First-principles data

We ran r2SCAN+rVV10 on zinc aluminate (100) (Fd-3m) grown on barium stannate (100) (Pm-3m) and found that its work of separation W_sep is 2.25 J m⁻², its shortest nearest-neighbor distance across the interface is 1.77 Å and its interface dipole is 0.300 eV.
When the (100) surface of MgBaS2 [Pnma, No. 62] (film thickness 3.6 Å) is calculated with HISS+SOC (remark: doubtful: it includes the strain energy of another functional's geometry), the surface energy per unit area is 0.6 J m⁻².
We ran r²SCAN on Ga4Ir3MgY2 [P-4m2, No. 115] and found that its unscreened Drude plasma frequency ħω_p is 4.31 eV, its minimum unscreened plasma energy over polarizations is 2.05 eV, its energy of the lowest plasmon mode is 14.94 eV, its plasmonic quality factor −ε_1/ε_2 at 633 nm is 0.33, its opaque-surface solar absorptance α_sol is 37 % and its visible light transmittance of a 10 nm film is 29 %.
When Ga4Hf8N [P4/mmm, No. 123] is calculated with r²SCAN, the average volume per atom is 18 A^3/atom.
We ran r²SCAN on tetragonal zircon VBiO4 and found that its softest optical mode frequency at q = 0 (negative if unstable) is 68.21 cm-1, its lattice thermal conductivity (κ_xx + κ_yy + κ_zz)/3 at 300 K is 2.242 W m-1 K-1, its lattice thermal conductivity perpendicular to the c axis at 300 K is 1.923 W m-1 K-1, its lattice thermal conductivity κ_L along c at 300 K is 2.880 W m-1 K-1 and its average lattice thermal conductivity of the isotopically pure crystal at 300 K is 2.243 W m-1 K-1. When VBiO4 (C2/c) is measured, the thermal conductivity is 1.74 W/(m K) (polycrystal, 96% dense, 295 K, laser flash diffusivity with DSC heat capacity).
When HfTi2Si6 [C222] is calculated with MS1, the density of states N(E) averaged over approximately E_F ± 0.2 eV is 0.383 states/eV per atom.
We ran r²SCAN on Ga3Sc [P63/mmc, No. 194] and found that its volume-specific absorption cross-section σ_abs/V of a small sphere in H₂O (400–700 nm) is 9.0 μm²/μm³ and its volume-specific absorption cross-section σ_abs/V of a small sphere in H₂O (700–1350 nm) is 3.1 μm²/μm³.
We ran HSE on a statistically disordered mixed crystal of Cu0.062Ga0.938N [P63mc, No. 186] and found that its calculated VBM–CBM gap is 0.9 eV.
We ran r²SCAN on the (10-14) surface of Ti11Cu4S24 [R-3, No. 148] (remark: perhaps lowered by a distortion) and found that its surface energy per unit area is 0.3 J m⁻².
We ran r2SCAN+U on PuYRb2O6 [Fm-3m, No. 225] and found that its maximum oxygen nuclear quadrupole resonance (NQR) frequency is 0.972 MHz.
We ran r²SCAN on 9R-RhBaO3 and found that its average Bader charge of Ba is 1.64 e, its average Bader charge of Rh is 1.54 e and its average Bader charge of O is -1.06 e.
When AuAgY2 [P4/mmm, No. 123] is calculated with r²SCAN, the ε_1 at 633 nm is -4.3 and the imaginary part of the dielectric function at 633 nm is 5.8.
We ran r2SCAN+rVV10 on In2BaSe4 [Cccm, No. 66] and found that its energy separation ΔE to the next valence band is 0.00 eV.
We ran r²SCAN on AlGaZr4C2 [P-6m2, No. 187] and found that its zirconium 4d occupation number per atom is 2.9, its E_F-referenced center of mass of the occupied Zr 4d partial DOS is -2.30 eV, its gallium 4s occupation number per atom is 1.3, its E_F-referenced center of mass of the occupied Ga 4s partial DOS is -5.63 eV, its gallium 4p occupation number per atom is 2.2 and its E_F-referenced center of mass of the occupied Ga 4p partial DOS is -1.76 eV.
We ran r²SCAN on LiNbO3-type ZnTiO3 [R3c] and found that its frequency of the strongest IR mode is 342 cm-1, its intensity of the strongest infrared line is 2235 km/mol, its total integrated IR intensity is 7079 km/mol and its highest polar longitudinal optical phonon frequency is 790 cm-1.
We ran rVV10 on MoW2NbTe8 [P3m1, No. 156] and found that its density of states N(E) averaged over approximately E_F ± 0.4 eV is 0.344 states/eV per atom.
When PuSc3S6 [P21/m, No. 11] is calculated with HSE, the calculated VBM–CBM gap is 1.5 eV.
When O on the F site in Al2Ba3F12 [Pnnm, No. 58] (4f position, fractional coordinates 0, 0.5, 0.37, optimal growth conditions for forming this defect) is calculated with r2SCAN with HSE06 band edges, the formation energy with the Fermi level at midgap is 0.19 eV.
When TiNi4Rh [P6/mmm] is calculated with r²SCAN, the size of the Ni NMR quadrupolar coupling C_Q is 4.01 MHz, the maximum nickel nuclear quadrupole resonance (NQR) frequency is 2.00 MHz, the V_zz(Rh) is 8.13 ×10²¹ V/m² and the Rh quadrupolar asymmetry parameter η_Q is 0.00.
When CrVP [P-31m, No. 162] is calculated with HSE, the density of states N(E) averaged over approximately E_F ± 0.4 eV is 0.356 states/eV per atom.
When Se vacancy in Mg3Te2Se [Cc] is calculated with r2SCAN+rVV10 with HSE06 band edges (remark: further charges may be stable), the number of unpaired electrons in the +2 charge state is 0.00, the number of unpaired electrons in the 0 charge state is 0.00 and the number of unpaired electrons in the -1 charge state is 1.
When Pb2NpS4 [Pbam] is calculated with r2SCAN+rVV10, the abs(m_spin) on Np (SOC) is 2.78 Bohr magnetons and the total spin moment M_spin with spin–orbit coupling (SOC) is 2.87 μB per formula unit.
When TbNdTl2Se4 [P2/m, No. 10] is calculated with r2SCAN+rVV10, the energy separation ΔE to the next valence band is 0.87 eV.
When fluckite (CaMn(HAsO4)2·2H2O) is calculated with r2SCAN+U+rVV10, the manganese 3d occupation number per atom is 5.2, the occupied Mn 3d band center relative to the valence band maximum is -1.97 eV, the hydrogen 1s occupation number per atom is 0.3, the occupied H 1s band center relative to the valence band maximum is -7.97 eV, the arsenic 4s occupation number per atom is 0.5 and the occupied As 4s band center relative to the valence band maximum is -9.91 eV.